At the r2SCAN+rVV10 level, AgBiOI2 in P21/m shows a mass per unit volume of 7.03 g/cm^3, an energy relative to competing phases of 15 meV/atom and a cohesive energy per atom of 3.05 eV/atom. According to r²SCAN, a neutral hydrogen-site vacancy in MgNa3H5 in No. 127 has a vacancy formation energy of the most electronegative element of 1.12 eV and a change in total supercell magnetisation on introducing a vacancy of 1 Bohr magnetons. According to GGA-PBEsol, AuTi3N in No. 221 (remark: the magnetic order is undecided) has a net magnetization of 0.10 μB per atom. At the GGA-PBEsol level, Hf2CN in R-3m shows a ΔEf of -1.50 eV/atom. At the r2SCAN+rVV10 level, AgLiPo in No. 216 shows a net magnetization of 0.00 μB per atom. At the LDA level, Ni3MnSm4Si4 in No. 6 shows a mass per unit volume of 7.95 g/cm^3 and a DOS at the Fermi level of 0.66 per eV per atom. Experimentally, CsF (Fm-3m) has a volume of 27.11 Å³/atom (diffraction). At the GGA-PBE level, rock-salt cesium fluoride shows an atomic volume of 28.5 Å3/atom. At the GGA-PBEsol level, Zr4CN3 in No. 221 shows a density of electronic states g(E) within roughly 0.2 eV on either side of the Fermi level of 0.290 states/eV per atom.